Calculations on CoPd6Zn (space group P4/mmm) with r²SCAN yield an energy above hull (E_hull) of 35 meV/atom, a cohesive energy of 4.01 eV per atom, a N(EF) of 0.97 per eV per atom, a band value of the electronic specific heat coefficient of 18.32 mJ/(mol K²) and a crystallographic density Dx of 11.03 g/cm^3.
Calculations on Pt5GaSn (space group P4/mmm) with r²SCAN yield an energy above hull (E_hull) of 57 meV/atom, a cohesive energy of 5.34 eV per atom, a N(EF) of 0.46 per eV per atom, a band value of the electronic specific heat coefficient of 7.49 mJ/(mol K²), a crystallographic density Dx of 16.41 g/cm^3 and an E_form (SOC) of -0.377 eV per atom.
With Eliashberg theory (on r²SCAN's linear response, with PBEsol's spin-orbit correction), we obtain for LaSn3 (space group Cmcm) (spin-orbit: if heavy) a superconducting transition temperature from isotropic Eliashberg theory of 0.4 K, an anisotropic Migdal–Eliashberg critical temperature Tc (r²SCAN, SOC-corrected where applicable) of 0.6 K, a λe-ph of 0.45, a logarithmic average phonon frequency ω_log in r2SCAN, including any spin-orbit correction of 10.2 meV, a Sommerfeld coefficient γ (r2SCAN, SOC-corrected where applicable) of 5.25 mJ/(mol K²) and a clean-limit London penetration depth (r2SCAN, with any spin-orbit correction) of 56 nm. Experimentally, LaSn3 (Pm-3m) has a superconducting temperature of 6.4 K, an electron–phonon coupling constant of 0.8 (by McMillan's formula, experimental value quoted from Toxen et al.) and a Sommerfeld coefficient of 11.68 mJ/(mol K²).
With PBEsol+DMFT, we obtain for B4V3 (space group C2/m) an electronic specific heat coefficient Cel/T of 7.854 mJ/(mol K²).
With PBEsol+DMFT, we obtain for HfNbPtS6 (space group P3m1) (+1% uniaxial strain along [11-20]) an electronic specific heat coefficient Cel/T of 7.587 mJ/(mol K²).
With r²SCAN, we obtain for Cr3Rh4Ir (space group I4/mmm) an energy above hull (E_hull) of 7 meV/atom, a cohesive energy of 5.09 eV per atom, a N(EF) of 0.78 per eV per atom, a band value of the electronic specific heat coefficient of 14.72 mJ/(mol K²), a crystallographic density Dx of 11.59 g/cm^3 and an E_form (SOC) of -0.171 eV per atom.
Calculations on Al2Cu9Zn (space group P4/mmm) with r²SCAN yield an energy above hull (E_hull) of 7 meV/atom, a cohesive energy of 3.79 eV per atom, a N(EF) of 0.31 per eV per atom, a band value of the electronic specific heat coefficient of 8.8 mJ/(mol K²) and a crystallographic density Dx of 7.96 g/cm^3.
With r²SCAN, harmonic, at constant volume, we obtain for NiPdSi (space group P-62m) a Cv (r2SCAN, harmonic, T = 298 K) of 67.2 J/(mol K).
With r²SCAN, we obtain for Al3CoSn2Zr3 (space group P-62m) an energy above hull (E_hull) of 78 meV/atom, a cohesive energy of 4.85 eV per atom, a N(EF) of 0.35 per eV per atom, a band value of the electronic specific heat coefficient of 7.38 mJ/(mol K²), a crystallographic density Dx of 6.34 g/cm^3 and an E_form (SOC) of -0.509 eV per atom.
With r²SCAN, we obtain for Au4InMg2Y (space group R-3m) an energy above hull (E_hull) of 85 meV/atom, a cohesive energy of 3.56 eV per atom, a N(EF) of 0.35 per eV per atom, a band value of the electronic specific heat coefficient of 6.56 mJ/(mol K²), a crystallographic density Dx of 10.77 g/cm^3 and an E_form (SOC) of -0.616 eV per atom.
With r²SCAN, we obtain for B2CdO5Sr (space group C2/c) a S_vib(50 K) of 13.5 J/(mol K), a S_vib(100 K) of 47.7 J/(mol K), a S_vib(200 K) of 114.3 J/(mol K), a S_vib(298 K) of 167.4 J/(mol K), a S_vib(600 K) of 287.1 J/(mol K) and a S_vib(1000 K) of 390.6 J/(mol K).
With PBEsol+DMFT, we obtain for Mo3Rh (space group Pm-3n) an electronic specific heat coefficient Cel/T of 12.892 mJ/(mol K²).